At the r²SCAN level, rhombohedral Ru4YZr3 (R-3m, rhombohedral) shows a bulk modulus K of 170 GPa.
According to HSE06, a Mo atom occupying an As lattice site in trigonal AgAsO6Te (P-31c, trigonal) has an E(+/0) - E_VBM of 0.66 eV and an E_CBM - E(+/0) of 1.44 eV.
According to r2SCAN with HSE06 band edges, N on O's site in rhombohedral Ca3SiO5 (R3m) (site 9b at 0.12 0.88 0.46, in the growth that favours it most) (remark: The perfect crystal gains by a distortion that a defect or a carrier set off in another calculation, so it is probably unstable at 0 K, and these numbers are for the undistorted form) has a formation energy in the +3 charge state with the Fermi level at the valence band maximum of 0.64 eV, a formation energy in the +1 charge state with the Fermi level at the valence band maximum of 1.00 eV, a formation energy in the 0 charge state with the Fermi level at the valence band maximum of 2.19 eV and a formation energy in the -1 charge state with the Fermi level at the valence band maximum of 3.84 eV.
Experiment gives unstrained In2O3 (Ia-3) an electronic permittivity of 3.95 and a refractive index of 1.9985 (minimum-deviation prism). At the r²SCAN level, In2O3 (R-3) (+0.75% shear strain between [11-20] and [1-100]) shows a softest optical mode frequency at q = 0 (negative if unstable) of 112.0 cm⁻¹, an ε_∞ (isotropic average) of 4.252 and a n_∞ (orientational average) of 2.062.